For niobium, the first electron affinity is 89 kJ/mol.

Antimony has a first electron affinity of 101 kJ/mol.